DFT results

- VNiTe2 (Pmna, orthorhombic): r2SCAN+rVV10 largest local spin moment inside an integration sphere 1.72 μ_B, min E(other magnetic orders) − min E(altermagnetic orders) -37 meV per magnetic atom
- TiO2-II (Pbcn): HSE06 computed smallest direct band-gap energy E_g,dir 4.26 eV, computed SOC-corrected band gap 4.19 eV; vs experimental value: TiO2 (Pbcn): band gap 3.18 eV (powder, nanostructure, valence-loss EELS and UV-VIS diffuse reflectance); TiO2 (anatase, I41/amd): smallest direct gap 3.5 eV
- AlZnCuSc (F-43m, cubic): r2SCAN NN Cu–Al separation 2.71 angstrom, NN Sc–Zn separation 2.71 angstrom
- Ti3Ni3PdAs4 (Pm): r2SCAN density of states at the Fermi energy 0.17 per eV per atom
- AuRh2Y4 (R-3m, rhombohedral): r2SCAN modulus of rigidity (G) 29.8 GPa, E-modulus 80.1 GPa, transverse contraction ratio 0.35, crystal density 7.69 g/cm³, bulk modulus (K) 87.1 GPa, universal anisotropy factor A_U 1.2
- Ge2TeSe (Pm, monoclinic), F_{Te} center, in the growth environment that most promotes this defect: r2SCAN+rVV10 with HSE06 band edges (remark: further charges may be stable) energy of defect formation with the Fermi level at the gap centre 1.24 eV
- V2Y2Si2C (C2/m, monoclinic): r2SCAN NN V–C separation 1.96 angstrom, NN V–Si separation 2.49 angstrom, NN Y–C separation 2.57 angstrom
- SrAsSe3 (P21/c, monoclinic): r2SCAN+rVV10 shifted to the HSE06 gap refractive index in the long-wavelength limit 2.63, high-frequency dielectric constant 6.92, refractive index at 589 nm 2.96, birefringence Δn at long wavelengths 0.084, Δn at 589 nm 0.172, threshold energy for direct absorption of 1 per micrometer 2.56 eV
- DyKS2 (R-3m, rhombohedral): HSE06 (remark: 4f levels left out) computed band gap 3.21 eV
- In5CoLa (P4/mmm, tetragonal): r2SCAN (remark: without LO-TO splitting) highest-frequency Γ mode without LO–TO splitting 180 cm⁻¹
- PtRhScLi (F-43m, cubic): RPA@r2SCAN enthalpy of formation -0.79 eV per atom
- AgCd2AlTe4 (I-42m), at 300 K: r2SCAN+rVV10 ω at 50% κ_ph accumulation (100 nm grains) 29 cm⁻¹, ω at 90% κ_ph accumulation (100 nm grains) 78 cm⁻¹
- a-TiO2-Nb2O5 (molar ratio 94.2:5.8): r2SCAN+rVV10 (remark: a learned potential made the glass; this method failed its lab check; its conductivities tend to be low) thermal conductivity (Allen-Feldman, 100 K) 0.519 W/(m·K), thermal conductivity (Allen-Feldman, 150 K) 0.755 W/(m·K), thermal conductivity (Allen-Feldman, 200 K) 0.926 W/(m·K), thermal conductivity (Allen-Feldman, 250 K) 1.05 W/(m·K), thermal conductivity (Allen-Feldman, 400 K) 1.25 W/(m·K), thermal conductivity (Allen-Feldman, 500 K) 1.32 W/(m·K)
- GaRhCa2 (R3m, rhombohedral): r2SCAN+rVV10 single-crystal elastic constant C11 75.4 GPa, single-crystal elastic constant C12 54.0 GPa, single-crystal elastic constant C13 18.2 GPa, single-crystal elastic constant C33 29.8 GPa, single-crystal elastic constant C44 8.7 GPa, single-crystal elastic constant C14 3.8 GPa
- Hf6MnP2 (P-62m): r2SCAN density of states at the Fermi energy 0.51 per eV per atom
- GaAcIO6 (P312, trigonal): r2SCAN atomic volume 14.5 Å^3/atom
- BiNb3O9 (P21/m): r2SCAN B/G ratio 1.56, longitudinal wave speed c_L 5.89 km s⁻¹, transverse elastic wave velocity v_t 3.46 km s⁻¹, average sound velocity 3.84 km s⁻¹, Debye temperature T_D 487 K, minimal lattice thermal conductivity (k_min) 1.3 W/(m·K)
- In5MnI7 (Cm, monoclinic): r2SCAN+U+rVV10 E above hull 108 meV/atom, crystal density 4.62 g/cm³, ΔH_f (incl. SOC) -0.473 eV per atom
- MnBeCsSe3 (Cmcm, orthorhombic): r2SCAN+rVV10 Mn 3d PDOS at E_F (states/eV/Mn atom) 0.56, Se 4p PDOS at E_F (states/eV/Se atom) 0.48
- UTlBr4 (C2/c, monoclinic): r2SCAN+U density-of-states mass of conduction electrons 2.4 m0, CB effective density of states at 300 K 9.4e+19 per cm³, CB1–CB2 separation within the CBM spin channel 1.45 eV, absolute energy difference between the majority- and minority-spin conduction band edges 1.21 eV, valence-band hole effective mass 0.30 m0, valence-band density-of-states effective mass 1.2 m0
- Sr3B2S6 (C2/c, monoclinic), Mn_{Sr} center, site (0.16, 0.49, 0.59), multiplicity 8, Wyckoff letter f: r2SCAN with HSE06 band edges ε(0/-) − E_v 2.38 eV, E_c − ε(0/-) 0.92 eV, ε(-/2-) − E_v 3.13 eV, E_c − ε(-/2-) 0.17 eV
- In8Sr (I4/mmm, tetragonal): MS-PBEl density of states within about 0.4 eV of the Fermi energy 0.432 states/eV per atom
- PbHgSSe (P63mc, hexagonal): N12-SX computed band gap 1.17 eV
- Cu2GaSe2S (Cc): r2SCAN (remark: metallic, and in good metals electrons carry most of the heat) B/G ratio 2.83, longitudinal wave speed c_L 4.58 km s⁻¹, transverse elastic wave velocity v_t 2.25 km s⁻¹, average sound velocity 2.52 km s⁻¹, Debye temperature T_D 276 K, minimal lattice thermal conductivity (k_min) 0.68 W/(m·K)